First-principles data

r2SCAN predicts that a vacancy of Hf next to interstitial H in HfSiO4 [I41/amd] has a binding energy of the complex for (V$_{\mathrm{Hf}}$-H$_{\mathrm{i}}$)[-] from V$_{\mathrm{Hf}}$[2-] + H$_{\mathrm{i}}$[+] (positive if bound) of 2.63 eV.
r2SCAN gives cubic PdSnSb [F$\bar{4}$3m] a mean atomic volume of 23.4 Å3/atom.
r²SCAN+U+rVV10 gives monoclinic Tl$_3$VBr$_6$ [P2$_1$/c] a barycentre of the filled part of the Br 4p band referenced to the valence band edge E$_v$ of -2.04 eV.
r2SCAN predicts that hexagonal Ta$_4$AlC$_3$ [P6$_3$/mmc] has a DOS at the Fermi level (SOC included) of 0.24 per eV per atom and a SOC-corrected cohesive energy of 7.65 eV per atom.
PBEsol+DMFT gives triclinic RbCrSnSe$_4$ [P1] (P1 ordering, 56% unlike pairs) a largest persistent d-electron local moment in the paramagnet of 3.252 μB and a maximum short-time (τ = 0) d-shell moment of 3.461 μB.
r2SCAN predicts that cubic PbVO$_3$ (at the lattice parameters of BaVO$_3$) has an average nearest-neighbor distance ⟨d$_{NN}$⟩ of 2.132 Å and a mean distance between the lead site and the 12 closest atoms of 2.785 Å.
Measurements on NdPO4 (P21/c) find a shear modulus of 63 GPa (polycrystal) and a Young's modulus of 164 GPa (polycrystal). HSE06 gives monoclinic NdPO$_4$ [P2$_1$/c] a rigidity modulus μ of the isotropic aggregate of 59.8 GPa, an isotropic Young's modulus of 154 GPa, an aggregate Poisson's ratio of 0.288, a second-order elastic constant C$_{11}$ of 258 GPa, a second-order elastic constant C$_{12}$ of 72.7 GPa and a second-order elastic constant C$_{13}$ of 78.2 GPa.
r2SCAN predicts that monoclinic Ba$_2$Ta$_6$O$_{15}$(TeO$_3$)$_2$ [C2/m] (remark: has imaginary modes) has a maximum imaginary frequency in the phonon spectrum (given as negative) of -43 cm⁻¹, a high-frequency edge of the phonon DOS of 991 cm⁻¹ and a frequency of the highest longitudinal optical (LO) mode at the Γ point of 989 cm⁻¹.
MACE-MPA-0 (machine-learned potential) gives cubic Mn$_4$N [Pm$\bar{3}$m] (uniaxial strain ε = -0.8% along [111]) an elastic strain energy of 0.493 meV atom⁻¹ and an applied uniaxial stress (σ > 0 for tension) of -1.896 GPa.
HSE06 gives rhombohedral La$_2$GaCoO$_6$ [R$\bar{3}$] (at the lattice parameters of La$_2$InGaO$_6$) a largest local magnetic moment (spin contribution) of 3.191 μB.
HSE06 gives cubic Tl$_3$(SeO$_4$)F [P$\bar{4}$3m] a calculated E$_g$ of 3.52 eV.
r²SCAN+rVV10 gives the zinc blende-type BAs(110)–Be(0001) interface an equilibrium interfacial distance d$_0$ of 1.75 Å.